- CdZn2SSe2 (space group Cm): PET-MAD-S 1.6 (machine-learned potential) average volume per atom 23.4 Å³/atom
- TiNi₅Si (space group P4/mmm, No. 123): r²SCAN shortest Ni–Si distance 2.27 Å, closest Ni–Ni contact distance 2.52 Å, shortest Ti–Ni distance 2.52 Å
- Cs₂LiFe₃F₁₂ (space group R-3m, No. 166): r²SCAN+U in-plane (ab) electron effective mass 6.9 mₑ
- BaAu₂GeS₄ (space group C222₁, No. 20): r²SCAN Ge 4p electron count per atom (filled states) 2.2, S 3p electron count per atom (filled states) 4.8, occupied S 3p band centre relative to the VBM -3.25 eV
- Li₂O₂ (space group P-6m2, No. 187), 300 K: r²SCAN 50% quantile of the κL-weighted phonon frequency distribution for a 100 nm grain size 164 1/cm, 90% quantile of the κL-weighted phonon frequency distribution for a 100 nm grain size 326 1/cm
- YMg₄Rh₂ (space group P4₂/mnm, No. 136): r²SCAN energy width ΔE of the hyperbolic window 0.00 eV, mean imaginary part of the interband dielectric function from 800 to 2500 nm 36
- CsHg (space group P-1, No. 2), (100) surface, Cs-terminated, with Cs and Hg beneath: r²SCAN direction-averaged surface stress (tensile positive) 0.2 N/m
- C₈H₇BrClNO (space group P2₁/c, No. 14): r²SCAN+rVV10 C 2p electron count per atom (filled states) 2.7, occupied C 2p band centre relative to the VBM -4.92 eV, H 1s electron count per atom (filled states) 0.6, occupied H 1s band centre relative to the VBM -5.99 eV, O 2p electron count per atom (filled states) 4.7, occupied O 2p band centre relative to the VBM -3.36 eV
- amorphous Nb₂O₅, H at the O position (H_O), averaged over sites: HSE06 (remark: this method missed its lab check; a learned potential made the glass; only 3 of 6 sites gave a value) unrelaxed charge transition level from E_VBM, -1 → 0 in the -1 geometry 2.82 eV, vertical transition level (-1 → 0), depth below the conduction band minimum 1.54 eV
- 2H-CsNiF₃: r²SCAN+U avg. Bader charge (Cs) 0.93 e, avg. Bader charge (Ni) 1.44 e, avg. Bader charge (F) -0.79 e
- LaCu (space group Pnma): r²SCAN real part of the dielectric function at 633 nm -9.6, imaginary part of the dielectric constant at a wavelength of 633 nm 16
- Li₃Gd(BO₃)₂ (space group P2₁/c, No. 14), 600 K: r²SCAN phonon thermal conductivity (κph) 1.9 W m-1 K-1, lattice thermal conductivity κ_pure of isotopically pure material 1.9 W m-1 K-1, lattice thermal conductivity at a grain size of 100 nm 1.7 W m-1 K-1, phonon thermal diffusivity Dph 0.55 mm²/s, CV 3.40 MJ/(m³ K), heat-capacity-weighted anharmonic phonon linewidth as a percentage of frequency 5.4
- Ca2MnI6 (space group R-3): r²SCAN+U+rVV10 E_hull 10 meV atom⁻¹, density 4.34 g/cm^3, heat of formation with spin-orbit effects included -1.486 eV per atom
- MgTi₂O₄ (space group Imma, No. 74): r²SCAN+U average volume per atom 11.1 Å³/atom
- LaMgAuGa (space group F-43m, No. 216): r²SCAN real part of the dielectric function at 633 nm -12, imaginary part of the dielectric constant at a wavelength of 633 nm 15
- CO₂ (space group R-3c, No. 167), 0.5 GPa: HSE06+D3 average volume per atom 14.3 Å³/atom [experiment: CO2 (Pa-3) at ambient pressure: volume 14.82 Å³/atom (150 K, diffraction)]
- CsNpPuCl₆ (space group P-31c, No. 163): r²SCAN+U net magnetic moment μ 1.11 Bohr magnetons per atom
- Cd₂ZrO₄ (space group P4₃22, No. 95): r²SCAN κph,a (300 K, r2SCAN BTE) 5.13 W m-1 K-1, lattice thermal cond. κ_latt ∥ b (T = 300 K, r2SCAN, Boltzmann eq.) 5.13 W m-1 K-1, phonon thermal conductivity along the c axis at 300 K from r2SCAN Boltzmann transport calculations 5.57 W m-1 K-1, Λ at κ_cum/κL = 0.5 (r2SCAN phonon BTE, 300 K) 117.7 nm, direction-averaged phonon thermal conductivity of the isotopically pure crystal at 300 K from the Boltzmann transport equation with r2SCAN 5.32 W m-1 K-1, 4-phonon to total scattering rate ratio for heat-carrying modes (phonon BTE, r2SCAN, 300 K) 6.4 %
- CoPd5 (space group Cmmm), spins 120° spiral: GGA-PBEsol net magnetic moment μ 0.00 Bohr magnetons per atom
- VRu₃Si (space group Cmcm, No. 63): r²SCAN shortest V–Ru distance 2.45 Å, shortest Ru–Si distance 2.49 Å
- delafossite-structured PdCoO₂(01−12)/Co(0001) interface: r²SCAN+rVV10 W_sep 2.60 J/m^2, work of adhesion (capped at twice the metal surface energy) 2.60 J/m^2, Young–Dupré contact angle 89 °, interface spacing 1.67 Å
- CH₃NH₃PoI₃ (space group Pm, No. 6): r²SCAN bandgap calculated with spin–orbit coupling (SOC) 0.00 eV
- CuNb₂O₆ (space group P-1, No. 2): optPBE-vdW (remark: not the ground state) maximum site-projected spin moment 0.598 Bohr magnetons
- Co4AgRu5 (space group P4/mmm), on the lattice of Co4AgAl5: r²SCAN net magnetic moment μ 1.25 Bohr magnetons per atom
- CsNpSeF₂ (space group Cmcm, No. 63): HSE06 calculated band gap 0.00 eV
- PdGeSe₃ (space group C2/m, No. 12), 300 K: r²SCAN+rVV10 median velocity of phonons carrying heat along the worst-conducting direction 0.76 km/s, median relaxation time of heat-carrying phonons along the lowest-κ direction 27 ps
- Mg₃Sc₄S₈ (space group C2/m, No. 12): r²SCAN stiffness matrix element C44 45.0 GPa, stiffness matrix element C55 47.9 GPa, stiffness matrix element C66 51.1 GPa, stiffness matrix element C15 -2.0 GPa, stiffness matrix element C25 2.0 GPa, stiffness matrix element C35 -2.6 GPa
- GaPSe2S2 (space group P1): r²SCAN refractive index n for polarisation along θ = 65° from z, φ = −91° from x 2.406, refractive index n for polarisation along θ = 76° from z, φ = 6° from x 2.435, refractive index n for polarisation along θ = 29° from z, φ = 123° from x 2.515
- SiP2O6F2 (space group P-3): HSE06+BSE Eb (lowest direct exciton) 1.295 eV, lowest dipole-allowed exciton energy 7.826 eV, BSE refractive index at 589 nm 1.610
- WMoS₃Te (space group P3m1, No. 156): rev-vdW-DF2 average volume per atom 19.5 Å³/atom
- Na₁₄Cd₂O₉ (space group P-3, No. 147), C at the O position (C_O), Wyckoff position 6g (0.04, 0.69, 0.66), chemical potential limit giving the lowest defect formation energy: r²SCAN with HSE06 band edges (remark: further charges may be stable) defect formation energy of the +2 charge state for EF at the valence band edge 1.73 eV, defect formation energy of the +1 charge state for EF at the valence band edge 3.90 eV, defect formation energy of the 0 charge state for EF at the valence band edge 6.25 eV, defect formation energy of the -1 charge state for EF at the valence band edge 9.29 eV
- Tl₃Hg₂PaSe₆ (space group C2/m, No. 12): r²SCAN+rVV10 shortest Hg–Se distance 2.53 Å, shortest Pa–Se distance 2.69 Å, shortest Tl–Se distance 3.11 Å